Crystal, Space group, Case, Method, Volume [Å^3/atom], measured
rutile tin dioxide, -, +0.5% uniaxial deformation along [001], AM05, 12.6, unstrained SnO2 (P42/mnm): volume 11.92 Å³/atom (diffraction)
TlICl, No. 129, -, r²SCAN+rVV10, 36.5, -
tantalum vanadium carbide (TaVC₂), No. 44, -, GGA-PBEsol, 10.3, -
sodium lutetium cadmium telluride (NaLuCdTe₃), No. 160, -, HSE, 32.5, -